First-principles data

Measurements on Y1.5In0.5O3 (alloy, Ia-3) find a band gap of 4.7 eV (film, UV-vis transmission).
Task: estimate the G0W0 with the Bethe-Salpeter equation (from r2SCAN) result for Y3InO6 in R-3 (remark: estimated for the indirect exciton, with the direct one at 5.47 eV).
Answer: calculated optical bandgap at the G0W0/BSE level 5.30 eV